Computed values

With r2SCAN meta-GGA, we obtain for IrMgO6Sr2 in Fm-3m an energy above the convex hull of 0.0 meV atom⁻¹, a cohesive energy per atom of 5.26 eV atom⁻¹, a theoretical density of 6.62 g/cm^3 and an energy of formation including the spin-orbit interaction of -2.326 eV atom⁻¹.

With r2SCAN meta-GGA, we obtain for AuSnTi in P6_3mc a DOS(E_F) of 0.28 per eV per atom.

With r2SCAN meta-GGA, we obtain for MgS3Sr2 in Pnma an energy above the convex hull of 58 meV atom⁻¹, a cohesive energy per atom of 4.50 eV atom⁻¹ and a theoretical density of 3.32 g/cm^3.

Calculations on Bi2MgO5 in Cmcm with r2SCAN meta-GGA yield an optical dielectric constant (real part, 633 nm) of 2.9 and an imaginary permittivity ε″ at 633 nm of 0.13.

Calculations on the (10-10) surface of Zr3RhCo2Ga3 in P-62m (12.0 Å film) with HSE06 hybrid DFT yield a calculated VBM–CBM gap of 0.00 eV.

With AMSET without the carriers' screening of phonons (r2SCAN's bands fitted to HSE06's, with spin-orbit coupling), we obtain for Ba2AuP in Cmcm a ratio of POP to total scattering rate for holes in the pristine crystal at T = 600 K of 97 %, a best-to-worst-axis S²σ ratio at 600 K from AMSET, at the hole concentration that maximises the best-axis S²σ of 2.6, a peak thermoelectric power factor (PF) for holes along the most favorable axis calculated with AMSET at 600 K of 30.1 μW/(cm K²), an AMSET electrical conductivity at 600 K for a hole concentration of 10¹⁹ cm⁻³ of 77 S/cm and a hole mobility at p = 10¹⁹ cm⁻³ and 600 K (AMSET) of 48 cm²/(V s).

With r2SCAN with HSE06 band edges, we obtain for O at the P position in AsGe2P3Zn2 in C2 (2b site (0, 0.76, 0.5), under growth conditions most favorable to the defect) a formation energy (E_F = E_g/2) of 1.81 eV.

With r2SCAN+D3(BJ)+SOC, we obtain for the (100) surface of CaSbSr in I4/mmm (12.1 Å thick layer) a work function of 2.86 eV.

Calculations on Pb2SbBr in R-3m with r2SCAN+rVV10 yield an optical dielectric constant (real part, 633 nm) of 22 and an imaginary permittivity ε″ at 633 nm of 23.

Calculations on K2NpF8 in I4/mmm with r2SCAN meta-GGA yield a total magnetic moment per atom of 0.09 μ_B/atom.

With r2SCAN+rVV10, we obtain for amorphous Si10Te90 oxide (remark: a learned potential made the glass; this method failed its lab check; its conductivities tend to be low) an Allen-Feldman thermal conductivity at 300 K of 0.528 W/(m K) and a thermal diffusivity at 300 K of 0.256 mm²/s.

With r2SCAN meta-GGA, we obtain for BaGa3Ru in Pm-3m a CIE 1976 lightness of 72, a CIELAB a* (+ red, − green) of 0.00, a b* (CIELAB color) of -1 and a C*_ab of 1.

Calculations on Tl2ZrI2Br4 in C2/m with r2SCAN+SOC yield a spin-splitting energy ΔE (VB) of 0.00 meV, a valence-band spin-splitting strength α_v of 0.00 eV Å, a magnitude of the conduction-band spin splitting of 0.00 meV and a spin-splitting parameter α of the conduction band of 0.00 eV Å.

Calculations on Fe(110)/AlN(10−10) (wurtzite structure) with r2SCAN+rVV10 with HSE06 band edges yield a Schottky barrier Φ_n of 2.84 eV.

With DFT-LDA, we obtain for YInN2 in I41/amd an atomic volume of 13.1 Å³ per atom.

With HSE06 hybrid DFT, we obtain for black phosphorus (P) a calculated direct band gap of 0.40 eV, a calculated SOC-corrected band gap of 0.40 eV and a calculated smallest same-k valence-to-conduction gap with SOC of 0.40 eV. When it is measured, the band gap is 0.3 eV (orthorhombic layered black phosphorus, electrical measurements).

With r2SCAN+U, we obtain for RbBaNpO4 in I4mm a maximum integrated spin magnetization within an atomic sphere of 1.75 Bohr magnetons.

With r2SCAN meta-GGA, we obtain for CdSSe4Zn4 in I-4 a compression modulus of 64 GPa.

Calculations on amorphous Ge23Sb23Se29Te25 with r2SCAN+rVV10 (remark: a learned potential made the glass) yield a vibrational specific heat (harmonic, T = 500 K) of 0.247 kJ/(kg K) and a vibrational specific heat (harmonic, T = 600 K) of 0.248 kJ/(kg K).

With r2SCAN meta-GGA, we obtain for Sr3Sm2PuN6 in C2/m (remark: 4f levels left out) an energy above the convex hull of 3 meV atom⁻¹, a theoretical density of 7.40 g/cm^3 and a total magnetization excluding 4f moments of 2 μB per formula unit.

Calculations on MoTa7 in Cmmm with r2SCAN meta-GGA yield a CIE 1976 lightness of 73, a CIELAB a* (+ red, − green) of 3, a b* (CIELAB color) of -1 and a C*_ab of 3.

Calculations on Er on Ca's site in breyite (CaSiO3) in P-1 (site 2i at 0.24 0.26 0.0, in the growth that favours it most) with r2SCAN with HSE06 band edges (remark: further charges may be stable) yield a formation energy (E_F = E_g/2) of -0.74 eV.

Calculations on AlGaNbTi in Pmmm (+1% isotropic strain within the (100) plane) with PET-OMat-S (machine-learned potential) yield a lowest Γ-point phonon frequency excluding acoustic modes (imaginary reported as negative) of 159.6 cm^-1.

Calculations on the BaSi/Si(111) interface, with Sr segregated at the interface with r2SCAN with HSE06 band edges (remark: this method failed its lab check) yield a Schottky barrier Φ_n of 0.67 eV and a Schottky barrier Φ_p of 0.45 eV.

With r2SCAN meta-GGA, we obtain for Rb3Cr(O2)4 in I-42m an in-plane (ab) electron effective mass of 12 mₑ and an electron effective mass along the c axis of 30 mₑ.

With r2SCAN+SOC, we obtain for conduction electrons in Ag3ClCrO4 in P4/nmm (remark: The undoped crystal's own electrons and holes change the coefficient by 10 μV/K or more up to 10¹⁸ per cm³ at 900 K, and the second set's often at heavier doping and lower temperature too. Those values hang on the gap, and on giving electrons and holes the same relaxation time. r2SCAN usually makes a gap too narrow. HSE06 gives these bands a gap of 2.25 eV) a Seebeck coefficient α for a doping density of 1e+18/cm³ at 600 K of -720 μV K⁻¹, a Seebeck coefficient α for a doping density of 1e+19/cm³ at 600 K of -522 μV K⁻¹, a Seebeck coefficient α for a doping density of 1e+20/cm³ at 600 K of -326 μV K⁻¹ and a Seebeck coefficient α for a doping density of 1e+21/cm³ at 600 K of -145 μV K⁻¹.

With DD-RSH-CAM, we obtain for Sb at the Ge position in CaGeO3 (calcium metagermanate) in P-1 (Wyckoff site 2i, x = 0.15, y = 0.91, z = 0.22) (remark: further charges may be stable) a (+/-) transition level above the valence band of 5.33 eV and a (+/-) transition level below the conduction band of 1.94 eV.

With r2SCAN meta-GGA, we obtain for NiZn2Zr in Pmmn a closest Zn–Zn contact distance of 2.48 angstrom, a d_NN(Ni–Zn) of 2.55 angstrom and a d_NN(Zr–Ni) of 2.68 angstrom.

Calculations on CdMgTe2 in Pmc2_1 with r2SCAN+rVV10 shifted to the HSE06 gap yield a calculated onset energy in excess of the band gap E_g of 0.05 eV, a threshold energy for direct absorption of 10 per micrometer of 3.42 eV, a direct contribution to the absorption coefficient at 589 nm of 0.00 per μm and an ideal solar conversion efficiency of a 0.5 micron thick PV cell without phonon-assisted absorption of 12.9 %.

With GW (G0W0@r2SCAN), we obtain for MgV2O6 in C2/m a calculated VBM–CBM gap of 4.83 eV.

Calculations on CrTiW in I4mm with r2SCAN meta-GGA yield a DOS(E_F) of 0.96 per eV per atom.

Calculations on PtSi(011) [Pnma]/BaNiO3(10-10) [P6_3/mmc] with r2SCAN+rVV10 with HSE06 band edges (remark: this method failed a lab check: a barrier's change between two metals on one substrate) yield a Schottky barrier Φ_n of 0.55 eV and a Schottky barrier Φ_p of 2.64 eV.